Calculated properties

| compound | space group | system | observed | theory | remark | result |
|---|---|---|---|---|---|---|
| SrGaTaO5 | C2/c | - | - | r²SCAN, harmonic | - | edge wavenumber ratio ν_high/ν_low for the first gap in the r2SCAN lattice vibration spectrum (1 in the absence of a gap) 1.03; phonon zero-point energy computed with the r2SCAN functional 65.1 meV per atom; r2SCAN vibrational entropy at 298 K 168.8 J/(mol K) |
| Cu2SiSeS2 | Imm2 | - | - | DFT-r2SCAN | - | phonon entropy Sph(50 K) 21.0 J/(mol K); phonon entropy Sph(100 K) 61.8 J/(mol K); phonon entropy Sph(200 K) 130.8 J/(mol K); phonon entropy Sph(298 K) 181.2 J/(mol K); phonon entropy Sph(600 K) 279.0 J/(mol K); phonon entropy Sph(1000 K) 354.0 J/(mol K) |
| HfTiTa4 | F-43m | - | - | PBEsol+DMFT | - | electronic specific heat coefficient 36.090 mJ/(mol K²) |
| MoPt3Si4 | Pnma | - | - | DFT-r2SCAN | - | energy above hull (E_hull) 0.0 meV per atom; cohesive energy (E_coh) 5.83 eV atom⁻¹; DOS at the Fermi level 0.20 per eV per atom; bare electronic specific heat coefficient γ 3.68 mJ/(mol K²); ρ 11.14 g/cc; SOC-corrected formation energy -0.640 eV atom⁻¹ |
| rhombohedral perovskite LaNiO3 | - | (0001) plane strained biaxially by +3%, remaining dimensions unchanged | LaNiO3 (R-3c): Sommerfeld coefficient = 11.7 mJ/(mol K²) (on a single crystal) | PBEsol+DMFT | - | electronic specific heat coefficient 11.370 mJ/(mol K²) |
| LaRu2Ga5 | Immm | - | - | DFT-r2SCAN | - | energy above hull (E_hull) 90 meV per atom; cohesive energy (E_coh) 4.31 eV atom⁻¹; DOS at the Fermi level 0.45 per eV per atom; bare electronic specific heat coefficient γ 8.40 mJ/(mol K²); ρ 7.83 g/cc |
| CeMgCu2 | P63/mmc | - | - | DFT-r2SCAN | - | energy above hull (E_hull) 19 meV per atom; cohesive energy (E_coh) 3.48 eV atom⁻¹; DOS at the Fermi level 1.03 per eV per atom; bare electronic specific heat coefficient γ 9.72 mJ/(mol K²); ρ 6.13 g/cc |
| RuIrO4 | Cmmm | +1% axial strain in the [010] direction | - | PBEsol+DMFT | - | electronic specific heat coefficient 11.640 mJ/(mol K²) |
| Ni2RhZn2 | C2/m | - | - | DFT-r2SCAN | - | energy above hull (E_hull) 117 meV per atom; cohesive energy (E_coh) 3.72 eV atom⁻¹; DOS at the Fermi level 0.71 per eV per atom; bare electronic specific heat coefficient γ 8.35 mJ/(mol K²); ρ 9.59 g/cc |
| Ti2Sn3 | Cmce | - | - | ab initio molecular dynamics (r²SCAN, at a learned potential's melting point) | - | latent heat of melting from ab initio MD 132.0 kJ/mol; relative volume change upon fusion 8.6 %; mean atomic volume of the crystal at the computed melting point from first-principles molecular dynamics 22.25 Å³ per atom; density ρ in the molten state at the predicted melting temperature (ab initio MD) 6.21 g/cc; mean self-diffusion coefficient D of the liquid at the calculated melting temperature from ab initio molecular dynamics 1.4 10⁻⁵ cm²/s; electronic density of states at the Fermi energy, N(EF), in the molten state at the predicted melting temperature (ab initio MD) 0.92 per eV and atom |
| CaPd3Al2 | P6/mmm | - | - | DFT-r2SCAN | - | energy above hull (E_hull) 16 meV per atom; cohesive energy (E_coh) 4.47 eV atom⁻¹; DOS at the Fermi level 0.23 per eV per atom; bare electronic specific heat coefficient γ 3.30 mJ/(mol K²); ρ 6.45 g/cc |
| Mg3In2Ga | Cmmm | - | - | DFT-r2SCAN | - | energy above hull (E_hull) 26 meV per atom; cohesive energy (E_coh) 2.25 eV atom⁻¹; DOS at the Fermi level 0.37 per eV per atom; bare electronic specific heat coefficient γ 5.28 mJ/(mol K²); ρ 4.83 g/cc |
| Ti3Co5 | Cmmm | - | - | PBEsol+DMFT | - | electronic specific heat coefficient 20.480 mJ/(mol K²) |
| Y5Pd2Te | I4/mcm | - | - | DFT-r2SCAN | - | energy above hull (E_hull) 32 meV per atom; cohesive energy (E_coh) 4.73 eV atom⁻¹; DOS at the Fermi level 0.78 per eV per atom; bare electronic specific heat coefficient γ 14.64 mJ/(mol K²); ρ 6.30 g/cc; SOC-corrected formation energy -0.843 eV atom⁻¹ |
| Sr2CaSe3 | P-3m1 | - | - | PET-OMAD-S (machine-learned potential) | - | lowest zone-center optical phonon frequency (negative if imaginary) 78.58 cm^-1; orientation-averaged linear thermal expansion coefficient αL(300 K) 15.82 ppm/°C; α⊥c(300 K) 12.15 ppm/°C; linear thermal expansion coefficient parallel to the c axis at 300 K 23.16 ppm/°C; Grüneisen parameter at 300 K 1.520; Cp(300 K) 147.96 J/(mol K) |
| LaCo2Si | Cmcm | - | - | DFT-r2SCAN | - | energy above hull (E_hull) 90 meV per atom; cohesive energy (E_coh) 4.90 eV atom⁻¹; DOS at the Fermi level 0.52 per eV per atom; bare electronic specific heat coefficient γ 4.92 mJ/(mol K²); ρ 6.90 g/cc |
| Pd2AuIn | P4/mmm | - | - | PBEsol+DMFT | - | electronic specific heat coefficient 1.708 mJ/(mol K²) |
| Zr2VGa3 | R-3m | - | - | PBEsol+DMFT | - | electronic specific heat coefficient 21.732 mJ/(mol K²) |
| CaZn2P2 | P-3m1 | - | - | DFT-r2SCAN | - | isochoric molar heat capacity at 50 K 28.0 J/(mol K); isochoric molar heat capacity at 100 K 68.5 J/(mol K); isochoric molar heat capacity at 200 K 104.0 J/(mol K); isochoric molar heat capacity at 298 K 114.5 J/(mol K); isochoric molar heat capacity at 600 K 122.0 J/(mol K); isochoric molar heat capacity at 1000 K 123.5 J/(mol K) |
| Nb2Ru | I4/mmm | - | - | PBEsol+DMFT | - | electronic specific heat coefficient 8.142 mJ/(mol K²) |
| Ta2MoGe2Si4 | C2 | at 6 GPa | - | PBEsol+DMFT | - | electronic specific heat coefficient 6.255 mJ/(mol K²) |
| La5Ir2Au | I4/mcm | - | - | DFT-r2SCAN | - | energy above hull (E_hull) 19 meV per atom; cohesive energy (E_coh) 5.39 eV atom⁻¹; DOS at the Fermi level 1.13 per eV per atom; bare electronic specific heat coefficient γ 21.36 mJ/(mol K²); ρ 9.42 g/cc; SOC-corrected formation energy -0.724 eV atom⁻¹ |
| Co3Cr4(PO4)6 | P-1 | - | - | r²SCAN+U | - | isochoric molar heat capacity at 50 K 56 J/(mol K); isochoric molar heat capacity at 100 K 207 J/(mol K); isochoric molar heat capacity at 200 K 448 J/(mol K); isochoric molar heat capacity at 298 K 592 J/(mol K); isochoric molar heat capacity at 600 K 796 J/(mol K); isochoric molar heat capacity at 1000 K 870 J/(mol K) |
| LaMnAl3 | Pm-3m | - | - | DFT-r2SCAN | - | energy above hull (E_hull) 147 meV per atom; cohesive energy (E_coh) 3.89 eV atom⁻¹; DOS at the Fermi level 0.27 per eV per atom; bare electronic specific heat coefficient γ 3.15 mJ/(mol K²); ρ 4.51 g/cc |
| Y2Co2CSi2 | C2/m | at 1.5 GPa | - | PBEsol+DMFT | - | electronic specific heat coefficient 11.970 mJ/(mol K²) |
| SnO2 (stannic oxide) | Fddd | - | SnO2 (P42/mnm): Grüneisen parameter = 0.88, standard entropy = 49 J/(mol K) (298 K); SnO2 (cassiterite, P42/mnm): heat capacity = 52.6 J/(mol K) (298.15 K); SnO2 (tetragonal, P42/mnm): linear thermal expansion coefficient = 4.19 10⁻⁶/K (298 to 1273 K) | DFT-r2SCAN | - | orientation-averaged linear thermal expansion coefficient αL(300 K) 2.585 ppm/°C; Grüneisen parameter at 300 K 0.565; Cp(300 K) 55.68 J/(mol K); entropy at 298.15 K 54.93 J/(mol K) |
| MgIrAsO6 | P-31c | - | - | DFT-r2SCAN | - | energy above hull (E_hull) 69 meV per atom; cohesive energy (E_coh) 4.69 eV atom⁻¹; DOS at the Fermi level 0.12 per eV per atom; bare electronic specific heat coefficient γ 2.43 mJ/(mol K²); ρ 6.79 g/cc; SOC-corrected formation energy -1.513 eV atom⁻¹ |
| VRu3Ir | P21/m | - | - | DFT-r2SCAN | - | energy above hull (E_hull) 84 meV per atom; cohesive energy (E_coh) 6.30 eV atom⁻¹; DOS at the Fermi level 0.80 per eV per atom; bare electronic specific heat coefficient γ 9.40 mJ/(mol K²); ρ 13.33 g/cc; SOC-corrected formation energy -0.171 eV atom⁻¹ |
| Li2CaBr4 | C2/m | - | - | r²SCAN+rVV10 | - | phonon entropy Sph(50 K) 51.1 J/(mol K); phonon entropy Sph(100 K) 115.5 J/(mol K); phonon entropy Sph(200 K) 209.3 J/(mol K); phonon entropy Sph(298 K) 273.0 J/(mol K); phonon entropy Sph(600 K) 390.6 J/(mol K); phonon entropy Sph(1000 K) 478.8 J/(mol K) |
| CaLa14Sc | P4/mmm | - | - | DFT-r2SCAN | - | energy above hull (E_hull) 14 meV per atom; cohesive energy (E_coh) 3.81 eV atom⁻¹; DOS at the Fermi level 1.17 per eV per atom; bare electronic specific heat coefficient γ 44.0 mJ/(mol K²); ρ 5.61 g/cc |
| amorphous Ge24Sn11Se38Te27 | - | - | - | r²SCAN+rVV10 | a learned potential made the glass | vibrational entropy at 300 K 5.33 k_B per atom; ZPVE 23.3 meV per atom |
| non-crystalline Si0.56Zr0.23Sr0.16Mg0.05OxNy (N/(N+O) = 0.54) | - | - | - | r²SCAN+rVV10 | a learned potential made the glass | vibrational entropy at 300 K 1.89 k_B per atom; ZPVE 89.8 meV per atom |